According to DFT (r2SCAN), rhombohedral SrPd2Al (R-3m) has a R(450 nm) of 45 %, a R(550 nm) of 50 %, a R(633 nm) of 62 % and a R(650 nm) of 65 %.
At the DFT (r2SCAN) level, monoclinic MgMoO4 (P2/c) shows a highest polar longitudinal optical phonon frequency of 899 cm⁻¹.
At the r²SCAN+rVV10 shifted to the HSE06 gap level, triclinic C12H8CdN2O3S2 (P-1) shows a long-wavelength refractive index of 1.95, a high-frequency dielectric constant ε∞ of 3.78, a refractive index at 589 nm of 2.03, a long-wavelength birefringence of 0.457, a birefringence Δn at 589 nm of 0.556 and a constringence of 14.
At the r²SCAN+rVV10 with HSE06 band edges level, F-43m GaAs(100) on Pmc21 AlInN2(100) [wurtzite (11-20)] shows a valence band offset (GaAs relative to AlInN2) of 1.03 eV and a conduction band offset (GaAs relative to AlInN2) of -0.18 eV.
At the DFT (r2SCAN) level, tetragonal ErZnAsO (P4/nmm) shows a volume of 16.8 Å³ per atom.
According to DFT (r2SCAN), antiperovskite MgNi3C has an abs. cross section per particle volume (small sphere in water, 400–700 nm) of 20 μm²/μm³ and an abs. cross section per particle volume (small sphere in water, 700–1350 nm) of 8.3 μm²/μm³.
According to DFT (r2SCAN), Rh6In2C (Fm-3m) has a Drude plasma energy ħΩ_p of 4.38 eV, an RMS Fermi velocity of 3.89 ×10⁵ m/s and a figure of merit ρ0λ of 10.6 ×10⁻¹⁶ Ω m².
According to r²SCAN with HSE06 band edges, a missing oxygen atom (v_O) in ordered Hf0.5Zr0.5O2 (P-1) (2i site at (0.43, 0.17, 0.34), under the growth conditions most favorable for the defect) (remark: further charges may be stable) has a defect formation enthalpy with the Fermi energy at midgap of -0.92 eV.
According to r²SCAN+rVV10, rhombohedral SrAg2MgCl6 (R3) has a Mg quadrupolar coupling constant CQ (absolute value) of 0.041 MHz and a position of the highest-frequency peak in the magnesium NQR spectrum of 0.012 MHz.
According to rVV10, rhombohedral LaBr2 (R3m) ((0001) plane strained biaxially by +2.4%, remaining dimensions unchanged) (remark: without LO-TO splitting) has a highest Γ-point phonon frequency of 167 cm⁻¹.
According to AM05, monoclinic ThC2 has a volume of 15.1 Å³ per atom. Experimentally, it has a volume of 14.69 Å³/atom (diffraction).
According to r²SCAN+U, triclinic KPuSn2Cl8 (P-1) has a μ_Pu of 4.73 Bohr magnetons.
According to r²SCAN+rVV10, monoclinic Sr2ZnBiAs (P21/m) has an elastic stiffness constant C11 of 50.4 GPa, an elastic stiffness constant C12 of 19.7 GPa, an elastic stiffness constant C13 of 20.9 GPa, an elastic stiffness constant C22 of 91.0 GPa, an elastic stiffness constant C23 of 21.0 GPa and an elastic stiffness constant C33 of 53.5 GPa.
At the DFT (r2SCAN) level, monoclinic Zr4Ta2Ga3C3 (C2/c) shows an electron occupation of the 4d subshell per zirconium atom of 2.9, a normalized first moment of the occupied Zr 4d projected density of states about EF of -2.72 eV, an electron occupation of the 5d subshell per tantalum atom of 3.8, a normalized first moment of the occupied Ta 5d projected density of states about EF of -3.06 eV, an electron occupation of the 4s subshell per gallium atom of 1.2 and a normalized first moment of the occupied Ga 4s projected density of states about EF of -6.20 eV.
According to RPBE, B6O (R-3m) has a modulus of elasticity in shear (isotropic) of 203 GPa, a polycrystalline elastic modulus E of 466 GPa, a Poisson's ratio (polycrystalline average) of 0.145, an elastic constant C11 of 566 GPa, an elastic constant C12 of 117 GPa and an elastic constant C13 of 45.8 GPa. In the lab, it shows a shear modulus of 204 GPa and a Young's modulus of 459 GPa (ceramic, 298 K, with <1% B2O3, extrapolated to zero porosity).
At the r²SCAN+U level, a (0001) slab of rhombohedral CaFe2Sb2(PO4)6 (R-3) (outermost layer Fe, subsurface 3 O, from the bulk band edges) shows a surface electron affinity χ of 5.21 eV.